DFT results

DFT (r2SCAN) gives SnAu [P2_1/m] (remark: without LO-TO splitting) a highest Γ-point phonon frequency of 138 cm⁻¹.
hybrid DFT (HSE06) predicts that MnLiBr3 [P2_1/m] has a maximum absolute local magnetic moment on Mn (atomic-sphere integration) of 4.49 μ_B.
hybrid DFT (HSE06) predicts that the (10-10) face of Ru2MgBa3O9 [P6_3/mmc] (terminated by Ba2O2 (out of Ba2Ru2O2) over 2 O, 2 Ru (out of Ba2Ru2O2) and 4 O, from the bulk band edges) has a surface ionisation energy of 4.35 eV.
r²SCAN+rVV10 gives NbAg3F8 [C222] an avg. Bader charge (Ag) of 0.78 e, an avg. Bader charge (Nb) of 3.14 e and an avg. Bader charge (F) of -0.69 e.
HSE06, as a correction to r²SCAN+rVV10 predicts that the (10-10) face of SnLi2F6 [P-31m] (against: Si) has a surface IP_HSE06 of 10.57 eV and an E_vac − E_C (HSE06) of 2.72 eV.
hybrid DFT (HSE06) predicts that VGaO4 [P2/c] (same cell size and shape as GaTaO4) has a calculated smallest valence-to-conduction band gap at the same k-point of 2.720 eV and a median optical transition energy E_med of 5.709 eV.
DFT (r2SCAN) predicts that alpha-AlPO4 (at 300 kelvin) has a cubic-to-harmonic force ratio in percent at classical thermal displacements of 13.
r²SCAN+U gives VScNaCl6 [P-31c] a magnitude of C_Q(Sc) of 0.944 MHz, a highest nuclear quadrupole resonance frequency of scandium of 0.202 MHz, an EFG V_zz (V) of -0.052 ×10²¹ V/m², an EFG asymmetry (V) of 0.00, a magnitude of C_Q(V) of 0.065 MHz and a highest nuclear quadrupole resonance frequency of vanadium of 0.014 MHz.
r²SCAN+DMFT on the frontier bands at 600 K, paramagnetic gives cubic perovskite MoBaO3 [Pm-3m] (bands: r2scan, kelvin: 600) a PM-phase bandgap E_g with the frontier bands treated in DMFT of 0.0 eV and a long-lived local moment along one axis from paramagnetic DMFT on the frontier bands of 0.6 μ_B.
DFT (r2SCAN) gives ZnPd3Y2Si4 [P-4m2] a Drude plasma energy ħΩ_p of 4.96 eV, an rms Fermi velocity ⟨v_F²⟩^(1/2) of 7.58 ×10⁵ m/s, a ρ_0λ product of 15.6 ×10⁻¹⁶ Ω m², a minimum unscreened plasma frequency of 3.40 eV, a max. plasma freq. of 5.57 eV and a ρλ product along the best axis of 12.4 ×10⁻¹⁶ Ω m².
DFT (r2SCAN) gives Al4MgSc5 [P4/mmm] an interband contribution to ε_2 at 0.5 eV of 21, an interband contribution to ε_2 at 0.75 eV of 20, an interband contribution to ε_2 at 1 eV of 21, an interband contribution to ε_2 at 1.25 eV of 29, an interband contribution to ε_2 at 1.5 eV of 35 and an interband contribution to ε_2 at 2 eV of 27.
r²SCAN with HSE06 band edges gives a N-for-O substitution in GeAs2O4 [P2_1/c] (atomic position 4e: 0.17, 0.23, 0.81) a zero-phonon line for electron capture in charge state 0 of 2.50 eV, a lattice relaxation energy for electron capture by the 0 charge state of 0.98 eV, an average phonon energy ⟨ħω⟩ for electron trapping at a defect of charge 0 of 62 meV, a HR factor S, lower limit (e⁻ capture, charge state 0) of 15.8, a classical nonradiative multiphonon (NMP) barrier for electron capture in charge state 0 of 0.60 eV and an E_em (radiative e⁻ capture, initial charge 0) of 1.53 eV.
DFT (r2SCAN) predicts that the (10-10) surface of Ho5Ge3C [P63/mcm] (ending in Ge over Ho) has an isotropic surface stress f (tensile positive) of 0.3 N/m.
r²SCAN+U shifted to the HSE06 gap gives Mn2OCl2 [Fddd] a threshold energy for direct absorption of 1 per micrometer of 4.06 eV, a calculated onset–gap separation (E_onset − E_gap) of 0.43 eV, a threshold energy for direct absorption of 10 per micrometer of 4.76 eV, a linear absorption coefficient (direct transitions, 589 nm) of 0.00 per μm and an ideal solar conversion efficiency of a 0.5 micron thick PV cell without phonon-assisted absorption of 0.0 %.
DFT (r2SCAN) gives Sn7Ni2La3 [Cmmm] a Sn 5s orbital occupancy per atom of 1.4, a band center ε_5s − E_F of occupied Sn states of -7.45 eV, a Sn 5p orbital occupancy per atom of 2.6 and a band center ε_5p − E_F of occupied Sn states of -2.80 eV.
r²SCAN+rVV10 predicts that Ag2MgSiTe4 [I-4] has an enthalpy of formation of -0.31 eV/atom.
DFT (r2SCAN) predicts that Tl2ZrW3O12 [R-3m] has an energy above the hull (EAH) of 28 meV/atom, a cohesive energy E_c of 6.10 eV/atom, a mass density of 7.28 g/cc and a heat of formation with spin-orbit effects included of -2.304 eV/atom.
PET-OMAD-S (machine-learned potential) gives K2CdBr2Cl2 [C2/m] (-0.75% biaxial strain in the (001) plane) (remark: without LO-TO splitting) a highest Γ-point phonon frequency of 225 cm⁻¹.
DFT (r2SCAN) predicts that orthorhombic perovskite ScNdO3 has an elastic stiffness C11 of 288 GPa, an elastic stiffness C12 of 116 GPa, an elastic stiffness C13 of 131 GPa, an elastic stiffness C22 of 265 GPa, an elastic stiffness C23 of 115 GPa and an elastic stiffness C33 of 294 GPa.
DFT (r2SCAN) predicts that NiSiTe [Pca21] has a Drude plasma energy ħΩ_p of 1.48 eV, an rms Fermi velocity ⟨v_F²⟩^(1/2) of 3.50 ×10⁵ m/s, a ρ_0λ product of 81.7 ×10⁻¹⁶ Ω m², a minimum unscreened plasma frequency of 1.38 eV, a max. plasma freq. of 1.62 eV and a ρλ product along the best axis of 66.2 ×10⁻¹⁶ Ω m².
hybrid DFT (HSE06) gives N2H8NbOF5 [C2/c] a calculated direct gap E_g^dir of 6.36 eV and a calculated E_g (with SOC) of 6.36 eV.
DFT (r2SCAN) predicts that the (0001) face of InPd3Ca2 [R-3m] (terminated by a half layer of In over Ca) has an E_surf of 1.10 J m-2.
DFT (r2SCAN) gives OsZrAs [P-62m] a partial DOS of Zr 4d states at E_F per eV and Zr atom of 0.90, a partial DOS of Os 5d states at E_F per eV and Os atom of 0.84, a partial DOS of As 4s states at E_F per eV and As atom of 0.038 and a partial DOS of As 4p states at E_F per eV and As atom of 0.18.
r²SCAN+rVV10 predicts that the P6_3/mmc Tm(0001)/C2/m Ni3Sn4(20-1) interface has a work of separation (WoS) of 3.10 J m-2, a closest atomic contact across the interface of 2.55 Å and a Φ(Tm) − Φ(Ni3Sn4) of -0.92 eV.
the RPA on formation and cohesion (on r²SCAN's orbitals) gives Bi2AuNi [P-3m1] a formation energy E_f at the RPA level of -0.03 eV/atom and an E_coh (RPA) of 3.18 eV/atom.
DFT (r2SCAN) predicts that Y8Ge3AsS4 [R-3m] has an EFG V_zz (Ge) of 0.77 ×10²¹ V/m², an EFG asymmetry (Ge) of 0.23, a magnitude of C_Q(Ge) of 3.65 MHz, a highest nuclear quadrupole resonance frequency of germanium of 0.605 MHz, an EFG V_zz (As) of 2.27 ×10²¹ V/m² and an EFG asymmetry (As) of 0.00.
When YF3 (Pnma) is measured, the volume is 11.95 Å³/atom (diffraction). DFT (r2SCAN) predicts that YF3 [Cmcm] has a volume of 12.0 A^3/atom.
DFT (r2SCAN) predicts that Ho4N2S3 [C2/m] has an EFG V_zz (N) of -2.01 ×10²¹ V/m², an EFG asymmetry (N) of 0.04, a magnitude of C_Q(N) of 0.996 MHz and a highest nuclear quadrupole resonance frequency of nitrogen of 0.756 MHz.
DFT (PBEsol) predicts that Ge9C [R3m] (under uniaxial strain of +1.6% in the [0001] direction, other dimensions fixed) has a lowest zone-centre optic mode frequency (negative when imaginary) of 47.11 cm⁻¹.
DFT (r2SCAN) predicts that Ni3Mg2Si [P6_3/mmc] has an EFG V_zz (Mg) of -0.84 ×10²¹ V/m², an EFG asymmetry (Mg) of 0.00, a magnitude of C_Q(Mg) of 4.05 MHz, a highest nuclear quadrupole resonance frequency of magnesium of 1.22 MHz, an EFG V_zz (Ni) of -2.76 ×10²¹ V/m² and an EFG asymmetry (Ni) of 0.91.
DFT (r2SCAN) gives InPt2CaSi [P4/nmm] a volume of 19.5 A^3/atom.
phonons alone in r²SCAN, at 300 K gives MgIn5S8 [F-43m] a r2SCAN electron mean free path at room temperature, including any spin-orbit correction of 4.2 nm and a ρ_ph(300 K) from r2SCAN with any SOC correction of 97.12 μΩ-cm.